Simulation summary

Task: estimate the DFT (r2SCAN) result for barylite-1O (BaBe2Si2O7).
Answer: magnetic moment 0.00 μB/atom

Task: estimate the DFT (r2SCAN) result for CoIrAl2 (Fm-3m).
Answer: magnetic moment 0.00 μB/atom

As measured, Fe2NiGa (F-43m) has a saturation moment per atom of 1.222 μB (inverse Heusler, Hg2CuTi type, SQUID magnetometry).
Task: estimate the r2SCAN-L result for Fe2NiGa (F-43m).
Answer: magnetic moment 1.25 μB/atom

In experiments on CrPt3 (Pm-3m), the saturation moment per atom is 0.545 μB (Cu3Au type, 0 K, ordered state).
Q: What does SCAN+rVV10 give for L12 CrPt3 (Pm-3m)?
A: The magnetic moment is 0.79 μB/atom.

Task: estimate the vdW-DF3-opt2 result for Fe4O5 (Cmcm).
Answer: magnetic moment 0.03 μB/atom

Q: What does hybrid DFT (HSE06) give for Ga2Si2O7 (P21/c)?
A: The magnetic moment is 0.00 μB/atom.

Task: estimate the DFT (r2SCAN) result for SrFe6Sb (P4/nmm) (remark: the magnetic order is undecided).
Answer: magnetic moment 0.00 μB/atom

Q: What does DFT (r2SCAN) give for Zr4BeB7 (Cmm2)?
A: The magnetic moment is 0.00 μB/atom.

Task: estimate the DFT-PBEsol result for MnCo3Al2Ga2 (P4mm) (2 + 2 superlattice) (remark: doubtful: a reported test of magnetic order or of stability may not show what is said of it).
Answer: magnetic moment 0.28 μB/atom

Q: What does DFT (r2SCAN) give for Rh2Cu3Ni3 (Pmmn) (2 + 2 superlattice) (remark: doubtful)?
A: The magnetic moment is 0.45 μB/atom.

Q: What does DFT (r2SCAN) give for CrCo2ZnN (P4/mmm)?
A: The magnetic moment is 0.81 μB/atom.

Q: What does DFT (r2SCAN) give for Fe4Ru3Pd (P-6m2)?
A: The magnetic moment is 0.00 μB/atom.

Q: What does DFT (r2SCAN) give for Zr2FePd (P4/mmm) (spins 120° spiral)?
A: The magnetic moment is 0.00 μB/atom.

Task: estimate the r2SCAN+rVV10 result for LiZnIn3Bi4 (P3m1).
Answer: magnetic moment 0.00 μB/atom

Task: estimate the r2SCAN+U result for Li5Ni3Ti2O10 (P-1).
Answer: magnetic moment 0.25 μB/atom

Task: estimate the DFT (r2SCAN) result for LuThSe2 (R-3m).
Answer: magnetic moment 0.00 μB/atom

Q: What does PBEsol+SOC give for SrMn2Sb2 (P-3m1) (remark: not the ground state)?
A: The magnetic moment is 1.32 μB/atom.

When Fe3GeTe2 (P63/mmc) is measured, the saturation moment per atom is 0.7391 μB (2 K, vibrating-sample magnetometry).
Task: estimate the r2SCAN+rVV10 result for Fe3GeTe2 (P63/mmc).
Answer: magnetic moment 1.16 μB/atom

Q: What does DFT-PBEsol give for Sr2CrTaO6 (I4/m) (remark: not the ground state)?
A: The magnetic moment is 0.30 μB/atom.

Q: What does DFT-PBEsol give for a (11-20)-oriented Cr2GaC surface (R3m) (8.5 Å film)?
A: The magnetic moment is 0.38 μB/atom.

Q: What does r2SCAN+U give for Fr2UF7 (C2/c)?
A: The magnetic moment is 0.00 μB/atom.

When GdRu2 (P63/mmc) is measured, the saturation moment per atom is 2.1 μB (MgZn2 type, 0 K).
Task: estimate the r2SCAN0 result for hexagonal Laves phase GdRu2.
Answer: magnetic moment 1.86 μB/atom

Q: What does DFT (r2SCAN) give for Sc2Zn3Ge (Fmmm)?
A: The magnetic moment is 0.08 μB/atom.

Task: estimate the hybrid DFT (HSE06) result for Ta3TiO8 (I-42m).
Answer: magnetic moment 0.25 μB/atom